Simulation summary

Within r2SCAN+rVV10, C10H9NO in P21 is found to have an atomic volume of 9.2 Å3/atom. Experiment gives it a volume of 10.08 Å³/atom (293 K, diffraction). Sn3AgRh4La2 in P-4m2 was studied in r2SCAN, where its CIELAB lightness L* equals 78, its a* coordinate in CIELAB color space equals 1, its CIELAB b* (+ yellow, − blue) equals 0.00 and its C* (CIELAB color) equals 1.